TaW2Ti2 (I4/mmm) was studied in DFT-PBEsol, where its compression modulus equals 187 GPa. Within DFT-r2SCAN, Cd2Mn3O8 (C2/m, no. 12) is found to have a compression modulus of 161 GPa. Sr4AlSn3 (Pmm2, no. 25) was studied in DFT-r2SCAN, where its compression modulus equals 36 GPa. RbTlO2 (R-3m, no. 166) was studied in DFT-r2SCAN, where its compression modulus equals 83 GPa. Within DFT-r2SCAN, Sc2InS4 (Fd-3m, no. 227) is found to have a compression modulus of 58 GPa. Within SevenNet-l3i5 (machine-learned potential), Ni2AgSn6 (C2/m, no. 12) is found to have a compression modulus of 53 GPa. BaZnGa (P6_3/mmc, no. 194) was studied in DFT-HSE06, where its compression modulus equals 34 GPa. Experiment gives Ni2B (I4/mcm) a bulk modulus of 236.8 GPa (powder, high-pressure X-ray diffraction). Ni2B (Fm-3m) was studied in DFT-r2SCAN, where its compression modulus equals 248 GPa. NaBa3Y3Si6O20 (Ama2, no. 40) was studied in DFT-r2SCAN, where its compression modulus equals 95 GPa. Within SevenNet-0 (machine-learned potential), HfNi4Ga (Cmmm, no. 65) is found to have a compression modulus of 179 GPa. In the lab, As2Te3 (C2/m) shows a bulk modulus of 24 GPa (powder, high-pressure X-ray diffraction). Within SCAN, α-As2Te3 (C2/m) is found to have a compression modulus of 21 GPa. hexagonal Nd(OH)3 was studied in DFT-r2SCAN, where its compression modulus equals 72 GPa. Within r²SCAN+rVV10, AgAlGeTe4 (I-4, no. 82) is found to have a compression modulus of 34 GPa. Be2CdHgTe4 (I-4, no. 82) was studied in DFT-PBEsol, where its compression modulus equals 50 GPa. Within DFT-PBEsol, Au2SnSb2 (R-3m) is found to have a compression modulus of 86 GPa. Within DFT-r2SCAN, HfNi6Ga (P4/mmm) is found to have a compression modulus of 202 GPa. Within DFT-PBEsol, Ag2HgGeTe2Se2 (C2, no. 5) is found to have a compression modulus of 43 GPa. NbMn6AlC2 (Fm-3m, no. 225) was studied in DFT-r2SCAN, where its compression modulus equals 145 GPa. Within DFT-r2SCAN, MnIr4Al3 (Pmmm, no. 47) is found to have a compression modulus of 241 GPa. Within SevenNet-0 (machine-learned potential), BaPdZn2 (Cmcm) (remark: doubtful: it relaxed to a cell whose proportions differ from the given one's by over 8%) is found to have a compression modulus of 42 GPa. Within r²SCAN+U+rVV10, Co5CrO12 (P-1, no. 2) is found to have a compression modulus of 79 GPa. Within DFT-r2SCAN, Y4CNSe2 (P2/m, no. 10) is found to have a compression modulus of 110 GPa. Mn2ZrO4 (P4_122, no. 91) was studied in r²SCAN+U, where its compression modulus equals 142 GPa. Within DFT-PBEsol, CaRhO6Br (P312, no. 149) is found to have a compression modulus of 106 GPa. Within PET-MAD-S 1.6 (machine-learned potential), Na4GaICl4 (C2/m, no. 12) is found to have a compression modulus of 22 GPa. Within DFT-r2SCAN, Ba2MgIn3Ge4 (P-4m2) is found to have a compression modulus of 48 GPa. Within DFT-r2SCAN, BaMgAu2Al2 (P-3m1, no. 164) is found to have a compression modulus of 65 GPa. Within PET-OMat-S (machine-learned potential), Sn3Si4C3 (R3m, no. 160) is found to have a compression modulus of 85 GPa. Within DFT-r2SCAN, SrY5S6 (C2/m, no. 12) is found to have a compression modulus of 91 GPa. Within PET-OMAD-S (machine-learned potential), Li9Bi2Sb (Immm, no. 71) is found to have a compression modulus of 29 GPa. TiNb5Sb2 (P-4m2, no. 115) was studied in MACE-MPA-0 (machine-learned potential), where its compression modulus equals 183 GPa. Within PET-OMat-S (machine-learned potential), KAlSeTe (P2_1, no. 4) is found to have a compression modulus of 22 GPa.